{"formula": "Pd3AgZn intermetallic", "sg": "C2/m, No. 12", "xc": "r2SCAN", "ε1 at 633 nm": -7.2, "imaginary part of the dielectric constant at a wavelength of 633 nm": 18}
{"formula": "Ca5As3F", "sg": "I4/mcm, No. 140", "case": "conduction electrons", "xc": "r2SCAN + spin-orbit coupling", "Seebeck coefficient (1e+18 cm⁻³ doping, 300 K) [μV/K]": -526, "Seebeck coefficient (1e+19 cm⁻³ doping, 300 K) [μV/K]": -330, "Seebeck coefficient (1e+20 cm⁻³ doping, 300 K) [μV/K]": -152, "Seebeck coefficient (1e+21 cm⁻³ doping, 300 K) [μV/K]": -46}
{"formula": "strontium lanthanum telluride SrLa4Te5", "sg": "I4/mmm, No. 139", "xc": "r2SCAN+rVV10", "5d-projected electron count per La site in the occupied bands": 2.2, "4f-projected electron count per La site in the occupied bands": 0.2, "DOS-weighted average of E − EF over occupied La 4f states [eV]": -1.99, "5s-projected electron count per Te site in the occupied bands": 1.6, "DOS-weighted average of E − EF over occupied Te 5s states [eV]": -12.22, "5p-projected electron count per Te site in the occupied bands": 4.6}
{"formula": "BiSF", "sg": "P3m1, No. 156", "xc": "r2SCAN shifted to the HSE06 gap + spin-orbit coupling", "refractive index perpendicular to the c axis at 589 nm": 3.32, "refractive index nc at 589 nm": 3.04}
{"formula": "La2PtCu intermetallic", "sg": "Pmc2_1, No. 26", "case": "neutral Cu vacancy defect, Cu-rich", "xc": "r2SCAN", "energy of formation [eV]": 0.60}
{"formula": "hafnium copper antimonide Hf2CuSb3", "sg": "P-4m2, No. 115", "case": "(110) facet, terminated by half a layer of Hf2Sb2 over CuSb", "xc": "r2SCAN", "work function [eV]": 4.53}
{"formula": "calcium gold germanide Ca3Au2Ge3", "sg": "Cmcm, No. 63", "xc": "r2SCAN", "CIELAB lightness L*": 74, "a*": -3, "color parameter b*": -3, "chroma C*": 4}
{"formula": "PNF2", "sg": "Cmc2_1, No. 36", "case": "antisite F on the N sublattice", "xc": "r2SCAN+rVV10 with HSE06 band edges", "remark": "further charges may be stable", "(1+/0) charge transition level above the VBM [eV]": 1.64, "(1+/0) charge transition level below the CBM [eV]": 6.02}
{"formula": "orpiment (arsenic trisulfide)", "sg": "P2_1/c, No. 14", "case": "on the r2SCAN+rVV10 structure", "experiment": "band gap = 2.7 eV (monoclinic alpha (orpiment), optical absorption)", "xc": "G0W0 from r2SCAN", "theoretical band gap [eV]": 2.99}
{"formula": "lanthanum platinum bromide La2PtBr2", "sg": "R-3m, No. 166", "xc": "r2SCAN+rVV10", "layer thickness between outermost atomic planes [Å]": 7.34, "relaxation strain of the exfoliated layer [%]": 0.0, "interlayer spacing in the crystal [Å]": 10.37, "minimum interatomic separation between neighbouring layers [Å]": 3.89}
{"formula": "C11H8O3", "sg": "P-1, No. 2", "xc": "HSE06", "theoretical band gap [eV]": 3.75}
{"formula": "CS2", "sg": "Cmce", "case": "at 4 GPa", "experiment": "CS2 (Cmce): a = 6.344, b = 5.524, c = 8.997 Å (single crystal, 143 K, single-crystal X-ray diffraction, on the paper's own axes); CS2 (Cmce) at ambient pressure: density = 1.554 g/cm³", "xc": "HSE06+D3", "lattice parameter a [Å]": 5.656, "cell length b [Å]": 5.006, "length of lattice vector c [Å]": 8.675, "ρ_calc [g/cc]": 2.059, "mean nearest-neighbour (NN) spacing [Å]": 1.538, "minimum first-shell distance around S [Å]": 1.538}
{"formula": "copper aluminum tin selenide CuAlSnSe4", "sg": "I-4, No. 82", "case": "Se vacancy defect, in the growth that favours it most", "xc": "r2SCAN+rVV10 with HSE06 band edges", "formation energy at the VBM for charge state 0 [eV]": 1.77}
{"formula": "triclinic CaGe2O5(010)/orthorhombic P(010)", "xc": "r2SCAN+rVV10", "work of separation [J/m2]": 0.288, "shortest nearest-neighbor distance across the interface [Å]": 2.59, "interfacial dipole energy [eV]": -0.0612}
{"formula": "calcium magnesium fluoride CaMg2F6", "sg": "C2/m, No. 12", "xc": "r2SCAN", "lattice thermal conductivity along the a axis at 300 K from the Boltzmann transport equation with r2SCAN [W/m-K]": 4.41, "r2SCAN lattice thermal conductivity κL in the b direction at 300 K from the phonon Boltzmann equation [W/m-K]": 6.56, "c-axis lattice thermal conductivity at 300 K from the Boltzmann transport equation with r2SCAN [W/m-K]": 4.27, "mean free path above which phonons carry half of the heat at 300 K (Boltzmann transport, r²SCAN) [nm]": 16.7, "isotope-pure κph at T = 300 K, averaged over directions (BTE, r2SCAN) [W/m-K]": 5.22, "four-phonon scattering rate of heat-carrying phonons normalized to their total rate at 300 K (Boltzmann equation, r2SCAN functional) [%]": 13.0}
{"formula": "Hf4Zr5 intermetallic", "sg": "I4/mmm, No. 139", "xc": "r2SCAN", "mean interband ε″ (800–2500 nm)": 29}
{"formula": "GaPSe4", "sg": "I-4, No. 82", "xc": "r2SCAN+rVV10", "remark": "without LO-TO splitting", "highest optical phonon frequency at Γ [1/cm]": 425}
{"formula": "radium bismuth fluoride RaBi2F12", "sg": "P1, No. 1", "xc": "r2SCAN shifted to the HSE06 gap", "refractive index at 27° from [001] at a wavelength of 589 nm": 1.55, "n (λ = 589 nm, E at 52° to b)": 1.57, "refractive index at 589 nm for light polarized at 46° to a": 1.58}
{"formula": "niobium selenide Nb3Se5", "sg": "P1, No. 1", "case": "Se 3d core-level photoemission, reference: 2H-NbSe2, in space group 194", "xc": "r2SCAN", "binding energy relative to the Fermi level [eV]": 54.22, "XPS binding energy shift [eV]": 1.12, "ΔBE (initial-state contribution) [eV]": 0.87, "screening contribution to the core-level shift [eV]": 0.25}
{"formula": "lanthanum nickel antimonide LaNiSb", "sg": "P6_3/mmc, No. 194", "xc": "PBEsol", "lowest optical phonon frequency at Γ (imaginary shown as negative) [1/cm]": -43.24}
{"formula": "Hf2As", "sg": "Pnma", "xc": "r2SCAN", "ΔEf [eV per atom]": -0.87}
{"formula": "molybdenum nickel germanide Mo2Ni3Ge", "sg": "P6_3/mmc, No. 194", "xc": "r2SCAN", "incompressibility [GPa]": 248}
{"formula": "KEuPd4 intermetallic", "sg": "F-43m, No. 216", "xc": "r2SCAN", "Bader partial charge averaged over K sites [e]": 0.67, "Bader partial charge averaged over Eu sites [e]": 1.38, "Bader partial charge averaged over Pd sites [e]": -0.51}
{"formula": "silver cadmium gallium telluride AgCdGaTe3", "sg": "Cm, No. 8", "xc": "r2SCAN+rVV10", "Ag root mean square displacement (1D RMSD) at 0 K [Å]": 0.054, "Cd root mean square displacement (1D RMSD) at 0 K [Å]": 0.049, "Ga root mean square displacement (1D RMSD) at 0 K [Å]": 0.048, "Te root mean square displacement (1D RMSD) at 0 K [Å]": 0.043}
{"formula": "crystalline HfN in contact with amorphous ZrO2, with 4.5 interfacial O atoms per nm²", "xc": "r2SCAN", "remark": "a learned potential made the glass", "Φm,vac (separated metal slab) [eV]": 5.628}
{"formula": "cubic YP(100)/anosovite-type Ta3N5(001) interface", "xc": "r2SCAN+rVV10 with HSE06 band edges", "remark": "this method failed a lab check: a barrier's change between two metals on one substrate", "electron barrier height [eV]": 0.66, "hole barrier height [eV]": 1.58}
{"formula": "CuAu-type copper indium sulfide", "case": "+3% biaxial strain in the (100) plane", "xc": "MACE-MPA-0 (machine-learned potential)", "lowest optical phonon frequency at Γ (imaginary shown as negative) [1/cm]": 64.72}
{"formula": "PbSbO2Cl", "sg": "Cmcm", "xc": "PBEsol", "theoretical band gap [eV]": 1.79}
{"formula": "rock-salt PbTe", "sg": "Fm-3m", "case": "+1.5% uniaxial strain along [110]", "experiment": "unstrained PbTe (Fm-3m): volume = 33.60 Å³/atom (diffraction)", "xc": "PET-OMat-S (machine-learned potential)", "volume [Å3/atom]": 35.6}
{"formula": "Ca4Te3S", "sg": "P2/c", "xc": "r2SCAN+rVV10", "splitting of the top two valence bands [eV]": 0.01}
{"formula": "hafnium tin sulfide HfSn2S6", "sg": "P-31m, No. 162", "xc": "r2SCAN+D3(BJ)", "shear modulus (VRH average) [GPa]": 20.74, "aggregate Young's modulus Y (VRH) [GPa]": 51.94, "C11 [GPa]": 126.5, "C12 [GPa]": 36.89, "C13 [GPa]": 10.27}
{"formula": "Ti4AlSi7", "sg": "I-4m2", "xc": "r2SCAN", "volume [Å3/atom]": 14.3}